Calculations on intermetallic NbWMoFe (Imm2) with PBEsol+DMFT yield a coefficient of the T-linear term in the electronic heat capacity of 26.372 mJ/(mol K²).
With PBEsol+DMFT, we obtain for CuSiSO2 (Pmc21) (at 4 GPa) a coefficient of the T-linear term in the electronic heat capacity of 3.320 mJ/(mol K²).
Calculations on CuMn2Te4 (copper manganese telluride) (Fd-3m) with r2SCAN+rVV10 yield a formation energy relative to the convex hull of 0.0 meV/atom, a cohesive energy of 3.39 eV/atom, a total density of states (TDOS) at EF of 0.39 per eV per atom, a bare electronic specific heat coefficient γ of 6.51 mJ/(mol K²), a density of 6.40 g/cm^3 and a formation enthalpy with spin-orbit coupling of -0.373 eV/atom.
With r²SCAN, we obtain for intermetallic Ni2Pt6Al (P42/mnm) a formation energy relative to the convex hull of 11 meV/atom, a cohesive energy of 5.61 eV/atom, a total density of states (TDOS) at EF of 0.64 per eV per atom, a bare electronic specific heat coefficient γ of 13.68 mJ/(mol K²), a density of 17.27 g/cm^3 and a formation enthalpy with spin-orbit coupling of -0.372 eV/atom.
With r2SCAN+rVV10, we obtain for Rb2Pd2NpTe4 (rubidium palladium neptunium telluride) (C2/m) a formation energy relative to the convex hull of 79 meV/atom, a cohesive energy of 3.76 eV/atom, a total density of states (TDOS) at EF of 0.46 per eV per atom, a bare electronic specific heat coefficient γ of 9.72 mJ/(mol K²), a density of 6.65 g/cm^3 and a formation enthalpy with spin-orbit coupling of -0.912 eV/atom.
With PBEsol+DMFT, we obtain for the (11-20) facet of intermetallic Rh3Co4 (R-3m) (5.2 Å thick layer) a coefficient of the T-linear term in the electronic heat capacity of 179.76 mJ/(mol K²).
With r2SCAN+rVV10, we obtain for Ba2Ca2P2O (I4/mmm) a CV,m at 50 K of 50.4 J/(mol K), a CV,m at 100 K of 105.0 J/(mol K), a CV,m at 200 K of 147.7 J/(mol K), a CV,m at 298 K of 161.0 J/(mol K), a CV,m at 600 K of 170.8 J/(mol K) and a CV,m at 1000 K of 173.6 J/(mol K).
With PBEsol+DMFT, we obtain for intermetallic TiCo2Sn (Fm-3m) (using the HfCo2Sn cell parameters) a coefficient of the T-linear term in the electronic heat capacity of 34.576 mJ/(mol K²).
Calculations on Ni2ZnGe (nickel zinc germanide) (Fm-3m) with r²SCAN yield a CV,m at 50 K of 31.2 J/(mol K), a CV,m at 100 K of 66.4 J/(mol K), a CV,m at 200 K of 89.2 J/(mol K), a CV,m at 298 K of 94.8 J/(mol K), a CV,m at 600 K of 98.4 J/(mol K) and a CV,m at 1000 K of 99.2 J/(mol K).
Calculations on Ce5Mg8Ge8 (cerium magnesium germanide) (C2/m) with r²SCAN yield a formation energy relative to the convex hull of 2 meV/atom, a cohesive energy of 3.72 eV/atom, a total density of states (TDOS) at EF of 0.25 per eV per atom, a bare electronic specific heat coefficient γ of 12.6 mJ/(mol K²) and a density of 4.93 g/cm^3.
Calculations on LaNiSi (lanthanum nickel silicide) (P21/c) with r²SCAN yield a formation energy relative to the convex hull of 0.0 meV/atom, a cohesive energy of 5.17 eV/atom, a total density of states (TDOS) at EF of 0.71 per eV per atom, a bare electronic specific heat coefficient γ of 4.98 mJ/(mol K²) and a density of 6.20 g/cm^3. In the lab, LaNiSi (I41md) shows a Sommerfeld coefficient of 8.88 mJ/(mol K²) (from the normal-state heat capacity, on a polycrystal).
Calculations on Heusler ScPd2Al (Fm-3m) with r²SCAN yield a formation energy relative to the convex hull of 0.0 meV/atom, a cohesive energy of 4.92 eV/atom, a total density of states (TDOS) at EF of 0.46 per eV per atom, a bare electronic specific heat coefficient γ of 4.36 mJ/(mol K²) and a density of 7.41 g/cm^3.
With r²SCAN, we obtain for TlSiP (R3m) a S(298.15 K) of 94.05 J/(mol K).
Calculations on TiFeCoSi (titanium iron cobalt silicide) (F-43m) (+0.75% (001) biaxial strain) with PBEsol+DMFT yield a coefficient of the T-linear term in the electronic heat capacity of 23.108 mJ/(mol K²).
With PET-OMAD-S (machine-learned potential), we obtain for rock-salt strontia (SrO) (Fm-3m) a linear CTE α_avg (300 K) of 12.75 ×10⁻⁶ K⁻¹, a mode-averaged Grüneisen parameter at T = 300 K of 1.512, an isobaric heat capacity at 300 K of 46.00 J/(mol K) and a S(298.15 K) of 56.62 J/(mol K). As measured, it has a linear thermal expansion coefficient of 13.9 10⁻⁶/K (293 to 1473 K), a Grüneisen parameter of 1.74, a heat capacity of 45 J/(mol K) (298 K) and a standard entropy of 54.9 J/(mol K) (298 K).
Calculations on Nb4C2BiAs (P-6m2) with r²SCAN yield a formation energy relative to the convex hull of 84 meV/atom, a cohesive energy of 6.29 eV/atom, a total density of states (TDOS) at EF of 0.42 per eV per atom, a bare electronic specific heat coefficient γ of 7.92 mJ/(mol K²), a density of 9.07 g/cm^3 and a formation enthalpy with spin-orbit coupling of -0.517 eV/atom.
With r²SCAN, we obtain for neodymium monosilicate (Nd2SiO5) (P21/c) a CV,m at 50 K of 24.8 J/(mol K), a CV,m at 100 K of 64.8 J/(mol K), a CV,m at 200 K of 118.4 J/(mol K), a CV,m at 298 K of 146.4 J/(mol K), a CV,m at 600 K of 180.8 J/(mol K) and a CV,m at 1000 K of 192.0 J/(mol K).
With r²SCAN, we obtain for Ba2CuOsO6 (barium copper osmium oxide) (I4/mmm) a CV,m at 50 K of 51 J/(mol K), a CV,m at 100 K of 112 J/(mol K), a CV,m at 200 K of 181 J/(mol K), a CV,m at 298 K of 211 J/(mol K), a CV,m at 600 K of 238 J/(mol K) and a CV,m at 1000 K of 245 J/(mol K).
With r²SCAN, we obtain for BaAgAuGe2 (barium silver gold germanide) (I-4m2) a formation energy relative to the convex hull of 26 meV/atom, a cohesive energy of 3.67 eV/atom, a total density of states (TDOS) at EF of 0.34 per eV per atom, a bare electronic specific heat coefficient γ of 4.05 mJ/(mol K²), a density of 8.54 g/cm^3 and a formation enthalpy with spin-orbit coupling of -0.451 eV/atom.
Calculations on Y3RuIn3Si2 (yttrium ruthenium indium silicide) (P-62m) with r²SCAN yield a formation energy relative to the convex hull of 99 meV/atom, a cohesive energy of 4.58 eV/atom, a total density of states (TDOS) at EF of 0.32 per eV per atom, a bare electronic specific heat coefficient γ of 6.84 mJ/(mol K²) and a density of 6.53 g/cm^3.
Calculations on samarium stannate (Sm2Sn2O7) (Fd-3m) with r²SCAN yield a lattice vibrational entropy at 50 K of 15 J/(mol K), a lattice vibrational entropy at 100 K of 58 J/(mol K), a lattice vibrational entropy at 200 K of 150 J/(mol K), a lattice vibrational entropy at 298 K of 227 J/(mol K), a lattice vibrational entropy at 600 K of 394 J/(mol K) and a lattice vibrational entropy at 1000 K of 528 J/(mol K).
With r2SCAN+rVV10, we obtain for Y5AgSe8 (yttrium silver selenide) (F-43m) a lattice vibrational entropy at 50 K of 84 J/(mol K), a lattice vibrational entropy at 100 K of 220 J/(mol K), a lattice vibrational entropy at 200 K of 423 J/(mol K), a lattice vibrational entropy at 298 K of 553 J/(mol K), a lattice vibrational entropy at 600 K of 792 J/(mol K) and a lattice vibrational entropy at 1000 K of 970 J/(mol K).
Calculations on La4FeSi (lanthanum iron silicide) (P-1) with r²SCAN yield a formation energy relative to the convex hull of 104 meV/atom, a cohesive energy of 4.37 eV/atom, a total density of states (TDOS) at EF of 0.93 per eV per atom, a bare electronic specific heat coefficient γ of 13.20 mJ/(mol K²) and a density of 6.00 g/cm^3.
Calculations on Ti2NbGa3 (Cmmm) with r²SCAN yield a formation energy relative to the convex hull of 26 meV/atom, a cohesive energy of 4.53 eV/atom, a total density of states (TDOS) at EF of 0.50 per eV per atom, a bare electronic specific heat coefficient γ of 7.14 mJ/(mol K²) and a density of 7.02 g/cm^3.